We ran DFT-PBE on YAuPb [F4̄3m] and found that its calculated density is 10.19 g/cm3, its energy relative to competing phases is -66 meV/atom, its energy of cohesion is 4.09 eV per atom and its electronic DOS g(E_F) is 0.07 per eV per atom.
When Ca₂AcHF₆ [Imm2] is calculated with DFT-PBEsol, the calculated density is 5.35 g/cm3.
When V₅MoSi₂ [P4̄m2] is calculated with DFT-PBE, the calculated density is 6.36 g/cm3, the energy relative to competing phases is -3 meV/atom, the energy of cohesion is 5.77 eV per atom and the electronic DOS g(E_F) is 1.42 per eV per atom.
When Eu₂IrGa [Amm2] is calculated with DFT (r2SCAN), the calculated density is 9.25 g/cm3, the energy of cohesion is 4.15 eV per atom and the electronic DOS g(E_F) is 0.87 per eV per atom.
When Li₂AgAl [F4̄3m] is calculated with DFT-PBEsol, the calculated density is 4.115 g/cm3, the mean nearest-neighbor separation is 2.691 angstrom, the a is 6.215 angstrom and the mean bond length between the Al site and its 8 nearest neighbours is 2.691 angstrom. As measured, Li2AgAl (F-43m) has a = 6.35 Å.
We ran DFT (r2SCAN) on Fe2RuSi [F-43m] and found that its calculated density is 8.36 g/cm3, its energy relative to competing phases is 26 meV/atom, its energy of cohesion is 5.39 eV per atom and its electronic DOS g(E_F) is 0.47 per eV per atom.
We ran DFT (r2SCAN) on Ca2Pd2Sn [Fdd2] and found that its calculated density is 5.90 g/cm3, its energy relative to competing phases is -5 meV/atom, its energy of cohesion is 3.94 eV per atom and its electronic DOS g(E_F) is 0.204 per eV per atom.
We ran r²SCAN+rVV10 on LiAgBr₂ [I4̄2d] and found that its calculated density is 4.26 g/cm3, its energy relative to competing phases is 45 meV/atom and its energy of cohesion is 2.98 eV per atom.
When ReOs₃Si₃As [R3] is calculated with r²SCAN+rVV10, the calculated density is 13.60 g/cm3, the energy relative to competing phases is 172 meV/atom and the energy of cohesion is 6.59 eV per atom.
We ran DFT (r2SCAN) on Rb3MoN3 [Cmcm] and found that its calculated density is 3.60 g/cm3 and its energy of cohesion is 3.22 eV per atom.
When ZnAl8As9 [P3m1] is calculated with DFT (r2SCAN), the calculated density is 3.86 g/cm3, the energy relative to competing phases is 33 meV/atom, the energy of cohesion is 3.66 eV per atom and the electronic DOS g(E_F) is 0.16 per eV per atom.
We ran DFT (r2SCAN) on Ti₂NbS₆ [P3̄m1] and found that its calculated density is 3.48 g/cm3, its energy relative to competing phases is 14 meV/atom, its energy of cohesion is 5.11 eV per atom and its electronic DOS g(E_F) is 0.28 per eV per atom.
We ran r²SCAN+rVV10 on Na₃PoTe₂ [Cmcm] and found that its calculated density is 4.53 g/cm3, its energy relative to competing phases is 73 meV/atom, its energy of cohesion is 2.57 eV per atom and its electronic DOS g(E_F) is 0.44 per eV per atom.
We ran DFT (r2SCAN) on ThPa4Co5Sn5 [I-4] and found that its calculated density is 10.47 g/cm3, its energy relative to competing phases is 7 meV/atom, its energy of cohesion is 5.15 eV per atom and its electronic DOS g(E_F) is 0.65 per eV per atom.
We ran DFT-PBE on TiVMoMn [F-43m] and found that its calculated density is 7.50 g/cm3, its energy of cohesion is 5.34 eV per atom and its electronic DOS g(E_F) is 0.88 per eV per atom.
We ran DFT (r2SCAN) on AgSO4 [P-1] and found that its calculated density is 4.13 g/cm3, its energy relative to competing phases is -15 meV/atom and its energy of cohesion is 3.87 eV per atom.
We ran DFT (r2SCAN) on NaNiAsO₄ [R3̄] and found that its calculated density is 3.94 g/cm3, its energy relative to competing phases is -10 meV/atom and its energy of cohesion is 4.40 eV per atom.
When CaTe₂O₅ [P2₁/c] is calculated with DFT (r2SCAN), the calculated density is 4.56 g/cm3, the energy relative to competing phases is -15 meV/atom and the energy of cohesion is 4.36 eV per atom.
When CsAsF₆ [R3̄] is calculated with DFT (r2SCAN), the calculated density is 3.94 g/cm3, the energy relative to competing phases is -290 meV/atom and the energy of cohesion is 3.77 eV per atom.
We ran r²SCAN+rVV10 on Cs6Na2Te [Fm-3m] and found that its calculated density is 2.09 g/cm3 and its energy of cohesion is 1.40 eV per atom.
We ran DFT (r2SCAN) on YBi2O4Br [P4/mmm] and found that its calculated density is 7.76 g/cm3, its energy relative to competing phases is -73 meV/atom and its energy of cohesion is 4.85 eV per atom.
We ran r²SCAN+rVV10 on RbBr₂F [P4/mmm] and found that its calculated density is 3.81 g/cm3, its energy relative to competing phases is 5 meV/atom and its energy of cohesion is 2.65 eV per atom.
We ran BEEF-vdW on CeSi₂ [P6/mmm] and found that its calculated density is 5.48 g/cm3 and its electronic DOS g(E_F) is 1.18 per eV per atom. Measurements on CeSi2 (I41/amd) find a density of 5.45 g/cm³ (X-ray density).
We ran DFT (r2SCAN) on Li₄SrAs₂ [R3̄m] and found that its calculated density is 3.28 g/cm3, its energy relative to competing phases is -12 meV/atom and its energy of cohesion is 2.98 eV per atom.